- orthorhombic NSc2Zr (Immm, no. 71), (011)-oriented surface, half a layer of Zr termination above Sc: DFT (r2SCAN) work function 3.27 eV
- orthorhombic GaNi4Y (Cmmm, no. 65), on the lattice of YNi4Si: HISS (remark: without LO-TO splitting) top optical phonon 343 cm⁻¹
- cubic Al6Cd4O12Te (I-43m, no. 217): DFT (r2SCAN) strongest infrared line 824 cm-1, strongest infrared line's intensity 5841 km/mol, total infrared intensity 13799 km/mol, highest polar longitudinal frequency 889 cm-1
- monoclinic C10H11N3O3 (Cc, no. 9): r²SCAN+rVV10 electrons per atom (filled shells, N 2p) 3.2, band centre from the valence band top (filled shells, N 2p) -5.13 eV
- monoclinic C9H9Br2CuN2 (C2/m, no. 12), electrons as charge carriers: r²SCAN+SOC (remark: The undoped crystal's own electrons and holes change the coefficient by 10 μV/K or more up to 10¹⁹ per cm³ at 300 K, up to 10²⁰ at 600 K and up to 10²¹ at 900 K, and the second set's often at heavier doping and lower temperature too. Those values hang on the gap, and on giving electrons and holes the same relaxation time. r2SCAN usually makes a gap too narrow. HSE06 gives these bands a gap of 1.19 eV) Seebeck coefficient at 600 K (doping 1e+18 per cm³) -160 μV/K, Seebeck coefficient at 600 K (doping 1e+19 per cm³) -170 μV/K, Seebeck coefficient at 600 K (doping 1e+20 per cm³) -228 μV/K, Seebeck coefficient at 600 K (doping 1e+21 per cm³) -133 μV/K
- triclinic Cr3F19Sr5 (P1, no. 1): DFT (r2SCAN) bulk modulus 55 GPa
- tetragonal MnNTiV (I4mm, no. 107): r²SCAN+SOC orbital moments (spins along c, Ti) -0.001 μB, orbital moments (spins along c, V) -0.018 μB, orbital moments (spins along a, Ti) -0.005 μB, orbital moments (spins along a, V) -0.015 μB
- orthorhombic NiPt2Rh (Cmmm, no. 65): DFT (r2SCAN) states at Fermi level with spin-orbit coupling 0.95 per eV per atom, cohesive energy with spin-orbit coupling 5.12 eV/atom
- hexagonal MnPtZn (P-62m, no. 189): DFT (r2SCAN) plasma frequency 3.36 eV, rms Fermi velocity 3.84 ×10⁵ m/s, resistivity times mean free path 18.5 ×10⁻¹⁶ Ω m², lowest plasma frequency 2.78 eV, highest plasma frequency 3.62 eV, resistivity times mean free path along best axis 15.9 ×10⁻¹⁶ Ω m²
- monoclinic Br6KTl5 (C2/m, no. 12): r²SCAN+SOC r2SCAN gap with the coupling 2.55 eV
- rhombohedral CdI2Sb2 (R-3m, no. 166), temperature: 300: r²SCAN+D4 lattice thermal conductivity in its best direction at 300 K by the Boltzmann equation in r2SCAN 2.78 W/(m K), mean lattice thermal conductivity with one isotope of each element at 300 K by the Boltzmann equation in r2SCAN 1.97 W/(m K), share of the heat-carrying phonons' scattering that is by four-phonon collisions at 300 K by the Boltzmann equation in r2SCAN 16.6 %, free path beyond which half of the heat is carried at 300 K by the Boltzmann equation in r2SCAN 18.8 nm, lattice thermal conductivity along a at 300 K by the Boltzmann equation in r2SCAN 2.78 W/(m K), lattice thermal conductivity along b at 300 K by the Boltzmann equation in r2SCAN 2.78 W/(m K)
- Fe2Pd8Bi (C2/m): DFT (r2SCAN) states at Fermi level with spin-orbit coupling 0.54 per eV per atom
- A15 GaV3 (Pm-3n, no. 223), +1.5% biaxial strain in the (001) plane: DFT (r2SCAN) lowest optical phonon at the zone centre (negative if imaginary) 11.58 cm⁻¹
- tetragonal MoNNb (P4/nmm, no. 129): PET-OMat-S (machine-learned potential) (remark: without LO-TO splitting) top optical phonon 567 cm⁻¹
- orthorhombic Br5H4In4N (Cmm2, no. 35): r²SCAN+rVV10 density 4.48 g/cm³, cohesive energy 2.94 eV/atom
- rhombohedral O2SrTl2 (R-3m, no. 166), two-dimensional structure, 2 layers: HSE06+D3 cleavage energy 0.25 J/m²
- tetragonal Ga2RhSc3 (P4/mmm, no. 123): DFT (r2SCAN) resistivity times mean free path along worst axis 20.5 ×10⁻¹⁶ Ω m²
- Pb3O4 (Pbam), holes: r²SCAN+SOC Seebeck coefficient at 600 K (doping 1e+18 per cm³) 516 μV/K, Seebeck coefficient at 600 K (doping 1e+19 per cm³) 321 μV/K, Seebeck coefficient at 600 K (doping 1e+20 per cm³) 146 μV/K, Seebeck coefficient at 600 K (doping 1e+21 per cm³) 71 μV/K
- ZnGaAlSiN4 (I-4), (110) surface: DFT (r2SCAN) surface energy 2.30 J/m²
- Sc2AsSb (Imma): DFT-PBEsol energy of formation -1.15 eV per atom
- rhombohedral AlO6Sc3 (R-3, no. 148), positive charge carriers (holes): HSE06+SOC Seebeck coefficient at 600 K (doping 1e+18 per cm³) 806 μV/K, Seebeck coefficient at 600 K (doping 1e+19 per cm³) 608 μV/K, Seebeck coefficient at 600 K (doping 1e+20 per cm³) 410 μV/K, Seebeck coefficient at 600 K (doping 1e+21 per cm³) 212 μV/K
- CsCl-type CoZr: DFT (r2SCAN) (remark: not the ground state) energy of formation -0.34 eV per atom [experiment: formation enthalpy -71.6 kJ/mol, or -0.371 eV/atom (298 K, direct synthesis calorimetry)]
- monoclinic Br2CeI4Na3 (C2, no. 5): r²SCAN+U energy above hull 16 meV/atom, density 3.84 g/cm³
- tetragonal Mg5PdPt4 (P4/mmm, no. 123): DFT (r2SCAN) theoretical band gap with spin-orbit coupling 0.00 eV